Measured properties

Q: What unit cell volume has been measured for K2PtBr4 (P4/mmm, 7 atoms per cell, cell quoted from ICSD 6063)?
A: 233.7 Å³, or 33.39 Å³ per atom.

Task: give the experimental result for Zr6Ni8Be15 (G phase, Mg6Cu16Si7 type, Fm-3m, Z = 4, nominal composition).
Answer: unit cell volume 1353 Å³, or 11.66 Å³ per atom

Q: What unit cell volume has been measured for TlSmSe2 (α-NaFeO2 type, R-3m, hexagonal axes, 12 atoms per cell)?
A: 364.8 Å³, or 30.40 Å³ per atom.

Q: What unit cell volume has been measured for Th2Zn (I4/mcm, 12 atoms per cell, diffraction)?
A: 325.8 Å³, or 27.15 Å³ per atom.

Task: give the experimental result for Fe (α, Im-3m, 2 atoms per cell).
Answer: unit cell volume 23.55 Å³, or 11.78 Å³ per atom

Q: What unit cell volume has been measured for CaSiO3 (C2/c, 60 atoms per cell, diffraction)?
A: 796.1 Å³, or 13.27 Å³ per atom.

Q: What unit cell volume has been measured for La2Co2AlC (Immm, 12 atoms per cell, single crystal, single-crystal X-ray diffraction)?
A: 232.6 Å³, or 19.39 Å³ per atom.

Q: What unit cell volume has been measured for CeTl (B2, Pm-3m, Z = 1)?
A: 59.32 Å³, or 29.66 Å³ per atom.

Task: give the experimental result for ErAl20Cr2 (Fd-3m, Z = 8, diffraction).
Answer: unit cell volume 3047 Å³, or 16.56 Å³ per atom

Task: give the experimental result for ErCuAl (P-62m, Z = 3, 296 K, X-ray diffraction).
Answer: unit cell volume 169.3 Å³, or 18.81 Å³ per atom

Task: give the experimental result for Ce2CuBiS5 (Pnma, 36 atoms per cell, single crystal, single-crystal X-ray diffraction).
Answer: unit cell volume 800.1 Å³, or 22.23 Å³ per atom

Q: What unit cell volume has been measured for Ag2CO3 (P21/m, Z = 2, diffraction)?
A: 150.8 Å³, or 12.57 Å³ per atom.

Q: What unit cell volume has been measured for Sr(NiGe)2 (I4/mmm, Z = 2, powder XRD)?
A: 179.2 Å³, or 17.92 Å³ per atom.

Q: What unit cell volume has been measured for VO (rock-salt, Fm-3m, Z = 4)?
A: 68.57 Å³, or 8.57 Å³ per atom.

Task: give the experimental result for BaPrMn2O6 (P4/mmm, 10 atoms per cell, single crystal, 295 K, single-crystal neutron diffraction).
Answer: unit cell volume 116.9 Å³, or 11.69 Å³ per atom

Q: What unit cell volume has been measured for NaPt2 (Fd-3m, 24 atoms per cell, diffraction)?
A: 418.8 Å³, or 17.45 Å³ per atom.

Task: give the experimental result for CeCuSeO (P4/nmm, Z = 2).
Answer: unit cell volume 140.7 Å³, or 17.58 Å³ per atom

Task: give the experimental result for RbGa3P6O20 (C2221, Z = 4, 298 K, diffraction).
Answer: unit cell volume 1579 Å³, or 13.16 Å³ per atom

Q: What unit cell volume has been measured for CaSi2 (α-ThSi2 type, I41/amd, Z = 4)?
A: 248.2 Å³, or 20.68 Å³ per atom.

Q: What unit cell volume has been measured for Pu2O2S (Ce2O3 type, P-3m1, Z = 1)?
A: 90.36 Å³, or 18.07 Å³ per atom.

Q: What unit cell volume has been measured for H6C2NClO (P21/m, Z = 2, 298 K, diffraction)?
A: 229.2 Å³, or 10.42 Å³ per atom.

Task: give the experimental result for TiSe (NiAs type, P63/mmc, 4 atoms per cell).
Answer: unit cell volume 68.23 Å³, or 17.06 Å³ per atom

Q: What unit cell volume has been measured for PrSn3 (L1_2, Pm-3m, Z = 1)?
A: 104.9 Å³, or 26.22 Å³ per atom.

Q: What unit cell volume has been measured for K3HoSi2O7 (P63/mcm, Z = 6, diffraction)?
A: 1201 Å³, or 15.40 Å³ per atom.

Q: What unit cell volume has been measured for EuH3Pd (Pm-3m, Z = 1, diffraction)?
A: 54.88 Å³, or 10.98 Å³ per atom.

Task: give the experimental result for YPdTl (Fe2P type, P-62m, Z = 3).
Answer: unit cell volume 195 Å³, or 21.67 Å³ per atom

Q: What unit cell volume has been measured for NaOsO3 (orthorhombic perovskite, Pnma, Z = 4, single crystal, Pbnm setting, single-crystal XRD)?
A: 217.9 Å³, or 10.89 Å³ per atom.

Task: give the experimental result for SiC (α, P63mc, 12 atoms per cell, 298 K).
Answer: unit cell volume 124.4 Å³, or 10.36 Å³ per atom

Q: What unit cell volume has been measured for Nb3Al (Cr3Si type, Pm-3n, 8 atoms per cell, as cast)?
A: 139.6 Å³, or 17.44 Å³ per atom.

Task: give the experimental result for Ba2ScIrO6 (Fm-3m, 40 atoms per cell, powder, 295 K, combined synchrotron X-ray and neutron Rietveld refinement).
Answer: unit cell volume 540.3 Å³, or 13.51 Å³ per atom

Q: What unit cell volume has been measured for CoFeMnGe (F-43m, Z = 4, 300 K, powder X-ray diffraction)?
A: 191.4 Å³, or 11.96 Å³ per atom.

Task: give the experimental result for Ca3Pd2 (hR45, R-3, hexagonal axes, 45 atoms per cell).
Answer: unit cell volume 1169 Å³, or 25.99 Å³ per atom